Computed values

Hf2Zr3Ir3H (space group P63/mcm) by DFT (r2SCAN) => calculated energy gap 0.0 eV
Ga2PAs (space group P3m1, no. 156), P = 1.5 GPa by CHGNet 0.3.0 (machine-learned potential) => frequency of the lowest Γ-point optical mode (negative values denote imaginary frequencies) 58.67 cm-1
beta-InSe, two-dimensional (2D) nanosheet, layer count 1 by DFT (LDA) => E_vac − E_CBM 4.5 eV [experiment: InSe (layered, R3m): surface electron affinity = 4.45 eV (few layers)]
TiCu2Ga intermetallic (space group Fm-3m, no. 225) by DFT (LDA) => bulk modulus B 168 GPa
K2NiOsO6 (space group Fm-3m), transition: Néel by r²SCAN+rVV10 fit to orders => θ_CW (fit to energies of magnetic configurations) -241 K, spin-wave bandwidth from exchange constants fitted to magnetic orderings 52 meV, magnon velocity v_m by energy-mapping analysis 35.7 km s⁻¹
Ni8SiGe7 (space group Pm, no. 6), biaxial ε_∥ = +0.8%, (001) plane by DFT (PBEsol) => cell length a 5.361 angstrom, lattice parameter b 3.443 angstrom, cell parameter along the c axis 11.32 angstrom, volumetric mass density 7.993 g/cm³, mean NN distance 2.323 angstrom, distance from nickel to the closest atom in its first coordination shell 2.271 angstrom
TiHfCAs (space group P4/mmm) by DFT (r2SCAN) => bulk modulus B 162 GPa
Sc3AlN4 (scandium aluminum nitride) (space group P-6m2, no. 187) by DFT (PBEsol) => frequency of the lowest Γ-point optical mode (negative values denote imaginary frequencies) 189.8 cm-1, average lattice thermal conductivity at 300 K 26.35 W/mK, phonon thermal conductivity perpendicular to the c-axis at 300 K 19.87 W/mK, c-axis κ_lat at 300 K 39.32 W/mK, mean phonon thermal conductivity κ_ph at 300 K, excluding phonon-isotope scattering 26.35 W/mK
Tl2HgGeS4 (space group I-42m) by r²SCAN+rVV10 => total magnetic moment per atom 0.0 Bohr magnetons per atom
MgS (magnesium sulfide) (space group F-43m, no. 216) by DFT (LDA) => volume 22 Å³ per atom [experiment: MgS (Fm-3m): volume = 17.61 Å³/atom (diffraction)]
LaNiAm2O6 (lanthanum nickel americium oxide) (space group P2/m, no. 10) by DFT (r2SCAN) => total magnetic moment per atom 1.1 Bohr magnetons per atom
cubic Li3Sb, uniaxially strained by -0.8% along [110] by GW (G0W0@PBEsol) => calculated E_g^dir 3.242 eV [experiment: Li3Sb (Fm-3m): smallest direct gap = 3.1 eV (film, optical)]
RuPd2Be2 intermetallic (space group I4/mmm, no. 139) by DFT (r2SCAN) => volumetric mass density 9.41 g/cm³, cohesive energy per atom 4.74 eV/atom, DOS at E_F 0.70 per eV per atom
GdYbTh2Si8 (space group P6/mmm) by DFT (r2SCAN) => total magnetic moment per atom 0.6 Bohr magnetons per atom
BaCu2Mn2S4 (barium copper manganese sulfide) (space group P2/m, no. 10) by DFT (r2SCAN) => calculated minimum direct band gap 1.75 eV
KPbBi intermetallic (space group Imm2, no. 44) by DFT (r2SCAN) => volumetric mass density 6.91 g/cm³, DOS at E_F 0.256 per eV per atom
L21 AlHfCu2 by DFT (r2SCAN) => volumetric mass density 9.45 g/cm³, cohesive energy per atom 4.79 eV/atom, DOS at E_F 0.28 per eV per atom
Ag2Nb4O11 (silver niobium oxide) (space group Cmm2, no. 35) by at 0 K, r²SCAN => maximum r_ij^S 33.59 pm/V, largest n³r at constant strain 440.9 pm/V, maximum clamped electro-optic figure of merit n³r/ε (ε along the field) 13.24 pm/V
Na4HgTl intermetallic (space group Fmmm, no. 69) by DFT (r2SCAN) => volumetric mass density 4.80 g/cm³, energy relative to competing phases 30 meV/atom, cohesive energy per atom 1.28 eV/atom, DOS at E_F 0.43 per eV per atom
Nb, (001) biaxial strain, ε_∥ = +1.5%, ε_⊥ = 0 by DFT (LDA) (remark: doubtful) => energy difference ΔE with respect to the unstrained lattice 10.18 meV/atom
L21 AlCu2Ti, P = 8 GPa by DFT (PBEsol) => cell length a 5.865 angstrom, volumetric mass density 6.650 g/cm³, mean NN distance 2.539 angstrom, distance from copper to the closest atom in its first coordination shell 2.539 angstrom, maximum distance from Cu to its first-shell neighbors 2.539 angstrom, (V − V_0)/V_0 -4.737 % [experiment: AlCu2Ti (Fm-3m) at ambient pressure: a = 6.024 Å (diffraction)]
InGaP2 (indium gallium phosphide) (space group P3m1, no. 156) by DFT (PBEsol) => polycrystalline shear modulus in the Voigt-Reuss-Hill approximation 39.28 GPa, E_VRH 100.0 GPa, C11 127.3 GPa, C12 48.96 GPa, C13 37.54 GPa
B2NP (space group P-4m2, no. 115) by DFT (PBEsol) => frequency of the lowest Γ-point optical mode (negative values denote imaginary frequencies) 402.6 cm-1
RbO3Br (space group R3m, no. 160), biaxial ε_∥ = +1%, (0001) plane by BLYP (remark: doubtful: it relaxed to a cell whose proportions differ from the given one's by over 8%) => calculated E_g^dir 3.494 eV
LiPd2Ga3 (space group P-3m1) by PBEsol, quasi-harmonic to first order => average linear thermal expansion coefficient at 300 K (PBEsol) 18.7 ppm/°C, PBEsol Grüneisen parameter γ at 300 K 2.30, thermal pressure coefficient αK_T at 300 K (PBEsol) 6.29 MPa/K
LiTiCl4 (space group Fmmm) by r²SCAN+rVV10 => total magnetic moment per atom 0.0 Bohr magnetons per atom
double perovskite Ca3TeO6 by G0W0@r²SCAN (with r²SCAN's spin-orbit coupling added) => calculated G0W0+SOC direct band gap 6.65 eV, calculated G₀W₀+SOC gap difference E_g(direct) − E_g(fundamental) 0.31 eV
CsCu2Se3 (cesium copper selenide) (space group Cmcm, no. 63) by DFT (r2SCAN) (remark: the magnetic order is undecided) => largest atomic magnetic moment 0.11 μB, spontaneous magnetization 0.05 T, absolute DOS spin polarization at E_F 3 %, lowest energy among non-FM spin configurations, referenced to FM 3 meV per magnetic atom
CaGeTe2 (space group Fd-3m, no. 227) by r²SCAN+rVV10 => conduction-band effective mass 0.44 m0
rock-salt CaO (space group Fm-3m) by PET-MAD-S 1.6+D3(BJ) (machine-learned potential) => volume 14 Å³ per atom [experiment: volume = 13.94 Å³/atom (298 K, diffraction)]
NbVCN (space group R3m, no. 160), in the TiNbCN lattice by DFT (PBE) => electronic DOS in a window of about ±0.2 eV centered on the Fermi energy 0.446 states/eV per atom, mean carrier speed at the Fermi energy 4.420 10⁵ m/s
In4SiP (space group P-3m1), wavelength: 532, thickness: 10 by DFT (PBEsol) => lowest principal plasma energy 4.70 eV, 532 nm reflectivity 80 %, Q_LSP (−ε′/ε″) at 532 nm 1.70, color coordinate L* 92, CIELAB a* 0.00, b* value 3